[DFT (r2SCAN)] Cr2GeN [Cmcm]: formation enthalpy = -0.35 eV atom⁻¹
[DFT (r2SCAN)] La13In2 [P-1]: formation enthalpy = -0.17 eV atom⁻¹
[r²SCAN+rVV10] Cs3La2YTe6 [C2/m]: formation enthalpy = -1.73 eV atom⁻¹
[DFT (r2SCAN)] Cu2P3Zr2 [C2/m]: formation enthalpy = -0.92 eV atom⁻¹
[DFT (r2SCAN)] AgAlMg2S4 [I-42m]: formation enthalpy = -1.29 eV atom⁻¹
[r²SCAN+rVV10] C7H3NO4Zn [Pna21]: formation enthalpy = -0.55 eV atom⁻¹
[r²SCAN+rVV10] PdSb2Sr6 [P-62m]: formation enthalpy = -0.80 eV atom⁻¹
[BEEF-vdW, with its ensemble's spread] full-Heusler Co2FeSi: formation enthalpy = -0.35 eV atom⁻¹; vs expt.: formation enthalpy -154 kJ/mol (powder, 298 K, high-temperature direct synthesis calorimetry)